Computed values

Ag3In(AsO4)2 [C2/m], n-type carriers / HSE06+SOC / Seebeck coefficient at 300 K (doping 1e+18 per cm³): -346 μV/K / Seebeck coefficient at 300 K (doping 1e+19 per cm³): -162 μV/K / Seebeck coefficient at 300 K (doping 1e+20 per cm³): -45 μV/K
W2CrRh9 intermetallic [P4/mmm] / r2SCAN meta-GGA / states at the Fermi level per eV per atom of its element (W 5d): 0.41 / states at the Fermi level per eV per atom of its element (Cr 3d): 1.42 / states at the Fermi level per eV per atom of its element (Rh 4d): 0.64
NbCu3 [Fm-3m] / TM / volume: 13.0 Å³/atom
BaY4Si5O17 [P21/m], La_Ba / r²SCAN with HSE06 band edges / transition level above valence band (+1/0): 5.73 eV / transition level below conduction band (+1/0): 0.92 eV
crystalline NiPt/ZrO2 stack / r2SCAN meta-GGA (remark: a learned potential made the glass; this method failed its lab check) / effective work function: 4.643 eV
Bi2STeBr2 [P3m1] / rVV10 / lowest optical phonon at the zone centre (negative if imaginary): 20.60 cm⁻¹
lanthanum magnesium iridium boride (La2MgIr5B2) [P4/mbm] / r2SCAN meta-GGA / electrons per atom (filled shells, La 5d): 2.4 / band centre from the Fermi level (filled shells, La 5d): -3.51 eV / electrons per atom (filled shells, La 4f): 0.3 / band centre from the Fermi level (filled shells, La 4f): -2.43 eV / electrons per atom (filled shells, Ir 5d): 7.9 / band centre from the Fermi level (filled shells, Ir 5d): -2.97 eV
silver copper fluoride (Ag5Cu2F12) [C2/m] / r2SCAN meta-GGA / elastic constant (C11): 114 GPa / elastic constant (C12): 72.4 GPa / elastic constant (C13): 56.2 GPa / elastic constant (C22): 118 GPa / elastic constant (C23): 50.3 GPa / elastic constant (C33): 65.9 GPa
MnS6F2 [C2/m] / r²SCAN+rVV10 (remark: without LO-TO splitting) / highest zone-center phonon frequency: 489 cm-1
thortveitite-type Zn2P2O7 / r²SCAN+rVV10 / volume: 10.6 Å³/atom; vs experiment: Zn2P2O7 (C2/c): volume = 11.02 Å³/atom (350 K, diffraction)
iron nickel arsenide (Fe2Ni8As) [C2/m] / r2SCAN meta-GGA / mean Bader charge (Fe): 0.46 e / mean Bader charge (Ni): -0.08 e / mean Bader charge (As): -0.26 e
strontium lead telluride (SrPb5Te6) [C2/m] / DFT (PBEsol) (remark: doubtful) / static dielectric constant: 93.1
ScZrAs2 [P4/mmm] / r2SCAN meta-GGA / permittivity at 633 nm (ε1): 6.0 / permittivity at 633 nm (ε2): 9.4
FrGa3Cl8 [C2/m] / r²SCAN+rVV10 / mean electron effective mass: 1.90 m_e
Cu2CoSiSe2Te2 [C2] / PET-OMat-S (machine-learned potential) (remark: not the ground state) / bulk modulus: 57 GPa
Sr2CaPt2 intermetallic [Immm] / r2SCAN meta-GGA / volume: 27.8 Å³/atom
TaAs [P63/mmc], (10-10) surface, 14.4 Å film / r²SCAN+SOC (remark: doubtful: it includes the strain energy of another functional's geometry) / surface energy: 1.59 J/m2
HgCdTeSe [R3m], H_i, at the chemical potential limit most favorable to the defect / r²SCAN+rVV10 with HSE06 band edges / formation energy with Fermi level at valence band top (charge +1): 1.01 eV / formation energy with Fermi level at valence band top (charge 0): 1.41 eV
strontium manganese oxide (Sr2MnO4) [P21/c] / r²SCAN+U / mean Bader charge (Sr): 1.62 e / mean Bader charge (Mn): 1.80 e / mean Bader charge (O): -1.26 e
Zr4TaZn3 intermetallic [P4/mmm] / r2SCAN meta-GGA / resistivity times mean free path along worst axis: 50.2 ×10⁻¹⁶ Ω m²
niobium gold zinc carbide (Nb4AuZnC2) [P-6m2] / r2SCAN meta-GGA / formation energy: -0.45 eV/atom
Cu2HgGeSe2S2 [C2], Cu vacancy, in the growth that favours it most / r²SCAN with HSE06 band edges / formation energy with Fermi level at valence band top (charge 0): 0.81 eV / formation energy with Fermi level at valence band top (charge -1): 0.83 eV
barium lanthanum zinc silicide (BaLaZn2Si2) [P-3m1] / HSE06 hybrid DFT (remark: without LO-TO splitting) / highest zone-center phonon frequency: 301 cm-1
CdGeAsP [I212121] / HSE06 hybrid DFT / calculated least direct gap: 1.05 eV / density: 5.07 g/cm³ / energy above competing phases: 7 meV/atom